Computed values

Calculations on Rb$_3$CrO$_3$F$_3$ in R3, rhombohedral with r2SCAN (remark: without LO-TO splitting) yield a maximum zone-center phonon frequency (no LO-TO splitting) of 912 cm⁻¹.
Calculations on Pd2Cu13 in P-1 with PET-OMat-S (machine-learned potential) (remark: without LO-TO splitting) yield a maximum zone-center phonon frequency (no LO-TO splitting) of 233 cm⁻¹.
With r²SCAN+rVV10, we obtain for DyPo in Fm-3m (remark: has imaginary modes; without LO-TO splitting) a maximum zone-center phonon frequency (no LO-TO splitting) of 129 cm⁻¹.
Calculations on pyrochlore La2Hf2O7 in Fd-3m with r2SCAN (remark: without LO-TO splitting) yield a maximum zone-center phonon frequency (no LO-TO splitting) of 758 cm⁻¹. Experiment gives it a highest zone-centre phonon of 755 cm⁻¹ (pyrochlore, powder, highest Raman-active mode, F2g, Raman spectroscopy).
With HSE06, we obtain for TiNi6Ge in P4/mmm (remark: without LO-TO splitting) a maximum zone-center phonon frequency (no LO-TO splitting) of 288 cm⁻¹.
With PET-MAD-S 1.6 (machine-learned potential), we obtain for TaTiNb$_5$Pd in Immm, orthorhombic (remark: without LO-TO splitting) a maximum zone-center phonon frequency (no LO-TO splitting) of 229 cm⁻¹.
With PBEsol, we obtain for Zr$_3$Ru$_3$GeSi$_2$ in P$\bar{6}$2m, hexagonal (remark: without LO-TO splitting) a maximum zone-center phonon frequency (no LO-TO splitting) of 379 cm⁻¹.
Calculations on SrTeSe$_3$ in Pnma, orthorhombic with r²SCAN+rVV10 (remark: has imaginary modes; without LO-TO splitting) yield a maximum zone-center phonon frequency (no LO-TO splitting) of 212 cm⁻¹.
Calculations on C$_2$H$_6$IAs in Pbca, orthorhombic with PET-OMAD-S+D3(BJ) (machine-learned potential) (remark: without LO-TO splitting) yield a maximum zone-center phonon frequency (no LO-TO splitting) of 3075 cm⁻¹.
With r2SCAN, we obtain for W$_2$Cr$_3$Fe in Amm2, orthorhombic (on the lattice of W2Cr3Mo) (remark: doubtful; without LO-TO splitting) a maximum zone-center phonon frequency (no LO-TO splitting) of 289 cm⁻¹.
With MACE-MPA-0 (machine-learned potential), we obtain for WSiO$_4$ in I4$_1$md, tetragonal (on the lattice of RuWO4) (remark: without LO-TO splitting) a maximum zone-center phonon frequency (no LO-TO splitting) of 672 cm⁻¹.
With PBEsol, we obtain for Mg$_3$Cd$_3$S$_4$Te$_2$ in P3m1, trigonal (on the lattice of Mg3Zn3S4Te2) (remark: without LO-TO splitting) a maximum zone-center phonon frequency (no LO-TO splitting) of 445 cm⁻¹.
Calculations on V3Rh7 in C2/m with SevenNet-l3i5 (machine-learned potential) (remark: doubtful: it relaxed to a cell whose proportions differ from the given one's by over 8%; without LO-TO splitting) yield a maximum zone-center phonon frequency (no LO-TO splitting) of 240 cm⁻¹.
With PBEsol, we obtain for L12 MnPd3 in Pm-3m (remark: without LO-TO splitting) a maximum zone-center phonon frequency (no LO-TO splitting) of 229 cm⁻¹.
Calculations on Ca$_2$YSbO$_6$ in R3, rhombohedral with r2SCAN (remark: without LO-TO splitting) yield a maximum zone-center phonon frequency (no LO-TO splitting) of 725 cm⁻¹.
Calculations on Co5Al4Ge in P4/mmm with PBEsol (remark: without LO-TO splitting) yield a maximum zone-center phonon frequency (no LO-TO splitting) of 405 cm⁻¹.
With SevenNet-0 (machine-learned potential), we obtain for Sc6TaVO2 in Fm-3m (remark: without LO-TO splitting) a maximum zone-center phonon frequency (no LO-TO splitting) of 441 cm⁻¹.
With r2SCAN, we obtain for h-ZrRuP (remark: without LO-TO splitting) a maximum zone-center phonon frequency (no LO-TO splitting) of 361 cm⁻¹.
Calculations on IrRhAl$_2$ in Cmme, orthorhombic with BEEF-vdW (remark: without LO-TO splitting) yield a maximum zone-center phonon frequency (no LO-TO splitting) of 400 cm⁻¹.
With r2SCAN, we obtain for potassium hexafluorobismuthate in Ia-3 (remark: has imaginary modes; without LO-TO splitting) a maximum zone-center phonon frequency (no LO-TO splitting) of 563 cm⁻¹.
With PBEsol, we obtain for SiC in Imm2 (remark: without LO-TO splitting) a maximum zone-center phonon frequency (no LO-TO splitting) of 917 cm⁻¹. Measurements on SiC (3C (zinc blende), F-43m) find a highest zone-centre phonon of 797.5 cm⁻¹ (292 K, FTIR reflectance).
Calculations on Ba2SrWO6 in Fm-3m with r2SCAN (remark: without LO-TO splitting) yield a maximum zone-center phonon frequency (no LO-TO splitting) of 849 cm⁻¹.
Calculations on Sc3SbO7 in C2221 with r2SCAN (remark: has imaginary modes; without LO-TO splitting) yield a maximum zone-center phonon frequency (no LO-TO splitting) of 880 cm⁻¹.
Calculations on In$_2$Ge$_5$ in R$\bar{3}$m, rhombohedral with PET-OMat-S (machine-learned potential) (remark: without LO-TO splitting) yield a maximum zone-center phonon frequency (no LO-TO splitting) of 155 cm⁻¹.